trigonal Y4O5S (P-3m1, #164) / rev-vdW-DF2 / formation energy per atom -3.56 eV atom⁻¹
EuPt2 (Fd-3m) / PBE / average volume per atom 19.7 Å3/atom; vs experimental value: volume = 19.25 Å³/atom (diffraction)
rhombohedral ordered Cs0.8K0.2Au (R-3m, #166) / PBE / formation energy per atom -0.30 eV atom⁻¹
hexagonal Sc3Al3Ge2Si (P-62m, #189) / anisotropic Eliashberg theory in PBEsol / superconducting transition temperature from anisotropic Eliashberg theory 0.4 K